DFT results

| Compound | Symmetry | Theory | Estimated position of the lowest-energy 4f–5d absorption of trivalent cerium [eV] |
|---|---|---|---|
| tetragonal Gd2 Lu1 Mg2 N1 O11 Si3 | I-4, tetragonal | PBEsol ΔSCF, scaled to measurement | 2.05 |
| melilite-type Y<sub>2</sub>Be<sub>2</sub>SiO<sub>7</sub> | - | r²SCAN+U ΔSCF, scaled to measurement | 3.33 |